2H-MoSe2 (P63/mmc): calculated and measured properties

### Lattice thermal conductivity at 300 K
| source | value | notes |
|---|---|---|
| Boltzmann equation in r2SCAN+rVV10 | 33.3 W/(m K) | calculated |
| Boltzmann equation in r2SCAN+D4 | 34.86 W/(m K) | calculated |
| r2SCAN+rVV10 | 33 W/(m K) | calculated |
| lab | 2.5 W/(m K) | thermal conductivity, along c, 295 K, time-domain thermoreflectance |
| lab | 30 W/(m K) | thermal conductivity, in the basal plane, 295 K, frequency-domain magneto-optical Kerr effect |
| lab | 35 W/(m K) | thermal conductivity, in the basal plane, 295 K, time-domain thermoreflectance |

### C44
| source | value | notes |
|---|---|---|
| BEEF-vdW | 4.6 GPa | calculated |
| LDA | 20.4 GPa | calculated |
| GGA-PBE | 0.8 GPa | calculated |
| r²SCAN | 7.6 GPa | calculated |
| GGA-PBEsol | 13.3 GPa | calculated |
| vdW-DF-cx | 19.2 GPa | calculated |
| vdW-DF3-opt2 | 17.8 GPa | calculated |
| PBE+U | 0.8 GPa | calculated |
| PBE0 | 2 GPa | calculated |
| rVV10 | 13.7 GPa | calculated |
| r2SCANh | 7.8 GPa | calculated |
| optB86b-vdW | 16 GPa | calculated |
| r2SCAN+D3 | 16.5 GPa | calculated |
| optB88-vdW | 13.2 GPa | calculated |
| lab | 17.75 GPa | Raman spectroscopy |
| lab | 18.8 GPa | single crystal, micro-Brillouin light scattering |

### Direct gap
| source | value | notes |
|---|---|---|
| LDA | 1.42 eV | calculated |
| BEEF-vdW | 1.37 eV | calculated |
| vdW-DF-cx | 1.46 eV | calculated |
| PBE0 | 2.56 eV | calculated |
| GGA-PBEsol | 1.49 eV | calculated |
| GW (G₀W₀@r2SCAN) | 1.76 eV | calculated |
| QSGW, on the r2SCAN+rVV10 structure | 1.81 eV | calculated |
| PBE+U | 1.19 eV | calculated |
| r²SCAN | 1.47 eV | calculated |
| LAK, on the r2SCAN+rVV10 structure | 1.54 eV | calculated |
| HSE06 | 1.82 eV | calculated |
| HSE06 with spin-orbit coupling, on the r2SCAN+rVV10 structure | 1.73 eV | calculated |
| mTASK, on the r2SCAN+rVV10 structure | 1.58 eV | calculated |
| GGA-PBE | 1.42 eV | calculated |
| lab | 1.6 eV | smallest direct gap, 2H |
| lab | 1.57 eV | smallest direct gap, 300 K, A exciton transition energy, exciton binding not added |
| lab | 1.69 eV | smallest direct gap, 2H, single crystal, 77 K, A exciton series limit, E perpendicular to c, exciton absorption series |
| lab | 1.55 eV | smallest direct gap, single crystal, 300 K, A exciton transition energy, exciton binding not added, piezoreflectance |

### Thermal expansion at 300 K
| source | value | notes |
|---|---|---|
| r2SCAN+rVV10 | 7.1 10⁻⁶/K | calculated |
| lab | 7.2 10⁻⁶/K | in the basal plane, 293 to 1073 K, X-ray diffraction |

### Heat capacity at 300 K
| source | value | notes |
|---|---|---|
| r2SCAN+rVV10 | 68.7 J/(K mol MoSe2) | calculated |
| lab | 70.6 J/(mol K) | heat capacity, 298.15 K |
| lab | 70.584 J/(mol K) | heat capacity, 298.15 K |
| lab | 68.61 J/(mol K) | heat capacity, 298.15 K, adiabatic calorimetry |

### Formation energy
| source | value | notes |
|---|---|---|
| PBE0 | -0.765 eV/atom | calculated |
| r2SCAN0 | -0.786 eV/atom | calculated |
| GGA-PBE | -0.684 eV/atom | calculated |
| BEEF-vdW | -0.629 eV/atom | calculated |
| revTPSS | -0.714 eV/atom | calculated |
| HSE06+D3 | -0.761 eV/atom | calculated |
| optB88-vdW | -0.672 eV/atom | calculated |
| r²SCAN | -0.752 eV/atom | calculated |
| HSE06 | -0.758 eV/atom | calculated |
| vdW-DF-cx | -0.695 eV/atom | calculated |
| HSEsol | -0.798 eV/atom | calculated |
| LDA | -0.729 eV/atom | calculated |
| GGA-PBEsol | -0.72 eV/atom | calculated |
| LAK | -0.666 eV/atom | calculated |
| lab | -234.2 kJ/mol, or -0.8091 eV/atom | formation enthalpy, powder, 298.15 K, fluorine-combustion calorimetry |
| lab | -234.4 kJ/mol, or -0.8098 eV/atom | formation enthalpy, 298 K, fluorine combustion calorimetry |

### Density
| source | value | notes |
|---|---|---|
| r2SCAN+rVV10 | 6.81 g/cm³ | calculated |
| r2SCAN+D4 | 6.68 g/cm³ | calculated |
| rev-vdW-DF2 | 6.85 g/cm³ | calculated |
| vdW-DF3-opt2 | 6.82 g/cm³ | calculated |
| r²SCAN | 6.47 g/cm³ | calculated |
| optB86b-vdW | 6.85 g/cm³ | calculated |
| lab | 6.9 g/cm³ | - |
| lab | 6.98 g/cm³ | 2H |
| lab | 6.9806 g/cm³ | hexagonal, single crystal |

### Cohesive energy
| source | value | notes |
|---|---|---|
| r2SCAN+rVV10 | 4.56 eV/atom | calculated |
| r²SCAN | 4.31 eV/atom | calculated |
| lab | 4.55 eV per atom | heats of formation |

### C33
| source | value | notes |
|---|---|---|
| MS2 | 11.8 GPa | calculated |
| LAK | 31 GPa | calculated |
| r²SCAN | 20.5 GPa | calculated |
| vdW-DF2 | 36.1 GPa | calculated |
| LDA | 52.4 GPa | calculated |
| revPBE+D3 | 100 GPa | calculated |
| PBE0 | 3.3 GPa | calculated |
| rev-vdW-DF2 | 48.6 GPa | calculated |
| vdW-DF3-opt2 | 52.9 GPa | calculated |
| GGA-PBE | 1.7 GPa | calculated |
| r2SCAN+D3 | 52.2 GPa | calculated |
| r2SCANh | 20.2 GPa | calculated |
| GGA-PBEsol | 28.4 GPa | calculated |
| r2SCAN+rVV10 | 48 GPa | calculated |
| lab | 54.9 GPa | femtosecond pump-probe |

### C12
| source | value | notes |
|---|---|---|
| r2SCANh | 44.7 GPa | calculated |
| MS2 | 37.7 GPa | calculated |
| GGA-PBE | 33.2 GPa | calculated |
| LDA | 45 GPa | calculated |
| rVV10 | 41.3 GPa | calculated |
| rev-vdW-DF2 | 41.8 GPa | calculated |
| optB88-vdW | 42.5 GPa | calculated |
| PBE0 | 40.7 GPa | calculated |
| HSE06+D3 | 47.7 GPa | calculated |
| vdW-DF3-opt2 | 42.5 GPa | calculated |
| vdW-DF-cx | 42.4 GPa | calculated |
| GGA-PBEsol | 40.3 GPa | calculated |
| r²SCAN | 42.8 GPa | calculated |
| r2SCAN+D3 | 45.7 GPa | calculated |
| lab | 49 GPa | single crystal, micro-Brillouin light scattering |